Within HSEsol, Ta2MoCo9 (P4/mmm) is found to have a density of states within about 0.4 eV of the Fermi level of 0.474 states/eV per atom. Within r²SCAN, IrPd$_{3}$Al$_{4}$ (P4/mmm) (remark: metallic, and in good metals electrons carry most of the heat) is found to have an electronic thermal conductivity by Wiedemann Franz at 300 K of 66 W/(m K), a bulk over shear modulus of 2.79, a longitudinal sound speed of 5.50 km/s, a transverse sound speed of 2.71 km/s, a mean sound speed of 3.04 km/s, a Debye temperature of 376 K and a minimum lattice thermal conductivity of 1.0 W/(m K). Within r2SCAN+rVV10, HfInBiSe (Cm) is found to have an energy of formation of -0.65 eV/atom. CuSO4 (I-4) (on the lattice of AgSO4) was studied in HSE (remark: doubtful: the cells may be in different spin or electronic states, so their differences needn't come from the stated change; without LO-TO splitting), where its top optical phonon equals 1100 cm-1. Measurements on unstrained CuSO4 (Pnma) find a highest zone-centre phonon of 1195 cm⁻¹ (powder, Raman). K2NiF4-type SrLaCoO$_{4}$ (I4mm) was studied in r2SCAN+U and r2SCAN, where its strongest Raman line equals 325 cm-1, its strongest Raman line percent of area equals 49, its strongest Raman line efficiency equals 4800 ×10⁻⁹ per cm per sr, its total Raman efficiency equals 9800 ×10⁻⁹ per cm per sr and its mean electronic permittivity equals 5.54. SrScSb (I4/mmm) was studied in r2SCAN+rVV10, where its states at Fermi level with spin-orbit coupling equals 0.65 per eV per atom. Within r²SCAN, Ce2OSe2 (Ibam) is found to have a magnetisation of 0.20 T and a spin polarisation at Fermi level of 82 %. Within r2SCAN+U, CoSbAsO6 (P-31c) (at 600 K) is found to have a lattice thermal conductivity within one 100 nm grain (a) of 4.8 W/(m K), a lattice thermal conductivity within one 100 nm grain (b) of 4.8 W/(m K) and a lattice thermal conductivity within one 100 nm grain (c) of 3.0 W/(m K). Within MACE-MPA-0 (machine-learned potential), Ta$_{5}$Pd$_{2}$ (I4/mmm) is found to have a lowest optical phonon at the zone centre (negative if imaginary) of 61.58 cm⁻¹. Within r2SCAN+rVV10, a self-trapped hole in Cu2MoS4 (P-42m) (remark: no self-trapped carrier was found) is found to have a trapping energy of 0.00 eV. Within r2SCAN+rVV10, Sn$_{4}$Sb$_{3}$Te (Cmmm) is found to have an elastic constant (C44) of 16.0 GPa, an elastic constant (C55) of 52.8 GPa and an elastic constant (C66) of 17.3 GPa. stannous sulfate (SnSO$_{4}$) (P$\bar{1}$) was studied in r2SCAN+rVV10 and r2SCAN, where its electron Frohlich coupling equals 3.59, its electron polaron binding equals 164 meV, its electron polaron mass equals 1.7 m_e, its hole Frohlich coupling equals 4.70, its hole polaron binding equals 218 meV and its hole polaron mass equals 4.5 m_e. Within r²SCAN, NiB8 (P-1) (remark: the magnetic order is undecided) is found to have a largest atomic moment of 0.28 μB, a magnetisation of 0.02 T, a size of the spin polarisation at Fermi level of 4 % and a lead of parallel spins over the best other order of -1 meV per magnetic atom. FrCmO$_{2}$ (P6$_{3}$/mmc) was studied in r2SCAN shifted to the HSE06 gap, where its onset of direct absorption at 1 per μm equals 3.44 eV, its calculated onset above band gap equals 0.12 eV, its onset of direct absorption at 10 per μm equals 4.41 eV, its direct absorption at 589 nm equals 0.00 per μm and its efficiency of an ideal solar cell 0.5 μm thick by direct absorption equals 1.6 %. Within r²SCAN, Hf$_{4}$Rh$_{7}$Si$_{6}$ (Im$\bar{3}$m) is found to have a shear modulus of 105 GPa, a Young's modulus of 270 GPa, a Poisson ratio of 0.28, a density of 10.4 g/cm³, a hydrostatic bulk modulus of 208 GPa and a universal anisotropy index of 0.18. Within SevenNet-0 (machine-learned potential), CuAuSn (P4$_{2}$/mmc) (remark: doubtful: it relaxed to a cell whose proportions differ from the given one's by over 8%) is found to have a volume of 20.0 Å³/atom. LiSrHfNbO6 (F-43m) was studied in SOGGA11 (remark: doubtful), where its hole mass (harmonic mean over directions) equals 1.614 m_e. Cs2CeI6 (Fm-3m, cubic) was studied in PET-OMat-S (machine-learned potential), where its shear modulus (Hill average) equals 3.65 GPa, its Young's modulus (Hill average) equals 9.22 GPa, its elastic constant C11 equals 9.97 GPa, its elastic constant C12 equals 4.70 GPa, its elastic constant C44 equals 4.55 GPa and its Poisson's ratio (Hill average) equals 0.262. Within r2SCAN+rVV10, CsCe$_{2}$AgSe$_{4}$ (Cmcm) is found to have an energy above hull of 0.0 meV/atom, a cohesive energy of 4.68 eV/atom and a density of 5.70 g/cm³. Within r2SCAN+U, CrP$_{2}$O$_{6}$ (C2/c) (remark: without LO-TO splitting) is found to have a top optical phonon of 1262 cm-1. P-type conduction in Ba$_{2}$Ta$_{2}$O$_{7}$ (C2/m) was studied in r2SCAN with spin–orbit coupling, where its Seebeck coefficient at 300 K (doping 1e+18 per cm³) equals 701 μV/K, its Seebeck coefficient at 300 K (doping 1e+19 per cm³) equals 503 μV/K, its Seebeck coefficient at 300 K (doping 1e+20 per cm³) equals 307 μV/K and its Seebeck coefficient at 300 K (doping 1e+21 per cm³) equals 126 μV/K. HfTiLi (P4/nmm) was studied in HSE, where its lowest optical phonon at the zone centre (negative if imaginary) equals 60.03 cm⁻¹. C$_{4}$O$_{6}$ (P2$_{1}$/c) was studied in DFT-LDA, where its mean electron mass equals 5.49 m_e. Ag$_{3}$Au$_{4}$Al$_{2}$ (C2/m) was studied in r²SCAN, where its permittivity at 633 nm (ε1) equals -18 and its permittivity at 633 nm (ε2) equals 13. Within r²SCAN, LaMg$_{4}$Ir (Pmma) is found to have a bulk modulus of 51 GPa. BaGeSb (P$\bar{6}$m2) was studied in PET-MAD-S 1.6 (machine-learned potential), where its lowest optical phonon at the zone centre (negative if imaginary) equals -51.77 cm⁻¹. Within r²SCAN, YPtCrO$_{6}$ (P$\bar{3}$1c) is found to have a states at Fermi level with spin-orbit coupling of 0.45 per eV per atom and a cohesive energy with spin-orbit coupling of 5.31 eV/atom. Within HSE06+D3, a sheet of Pd2Se3 (Cmcm) (2 layers) is found to have a cleavage energy of 0.29 J/m2. Within r2SCAN+rVV10 shifted to the HSE06 gap, C8H8N8S2Zn (P-1) is found to have an onset of direct absorption at 1 per μm of 4.84 eV, a calculated onset above band gap of 0.05 eV, an onset of direct absorption at 10 per μm of 5.03 eV, a direct absorption at 589 nm of 0.00 per μm and an efficiency of an ideal solar cell 0.5 μm thick by direct absorption of 0.0 %. Within r²SCAN, SnHfO3 (R-3c) is found to have a mean electronic relative permittivity of 6.544, a long-wavelength refractive index (mean over directions) of 2.558 and a birefringence (extraordinary less ordinary index) of 0.000. Sc2GaSi (P21/m) was studied in r²SCAN, where its elastic constant (C44) equals 93.6 GPa, its elastic constant (C55) equals 63.5 GPa, its elastic constant (C66) equals 58.5 GPa, its elastic constant (C15) equals -17.0 GPa, its elastic constant (C25) equals 9.4 GPa and its elastic constant (C35) equals -1.8 GPa. Within r²SCAN, ZnIn$_{2}$Se$_{2}$S$_{2}$ (C2) is found to have a refractive indices for light polarised (at θ = 1° from z and φ = 180° from x) of 2.483, a refractive indices for light polarised (along b) of 2.483 and a refractive indices for light polarised (along a) of 2.529.